Computed values

| Crystal | Space group | System | observed | Theory | Calculated minimum direct energy gap [eV] |
|---|---|---|---|---|---|
| alpha-Si3N4 | P31c | - | optical gap = 5.6 eV (powder, diffuse reflectance edge) | evGW@r2SCAN | 6.905 |
| Ba3As2Sb | P-62m | (10-10)-plane biaxial strain: -3.6% | - | B1WC | 1.298 |
| Cd3Zn3S2Te4 | P3m1 | +3.38% shear deformation between [1-100] and [0001] | - | evGW0@r2SCAN | 1.096 |
| NaCaLuH6 | P-6 | pressure: 5 GPa | - | r2SCAN+rVV10 | 4.092 |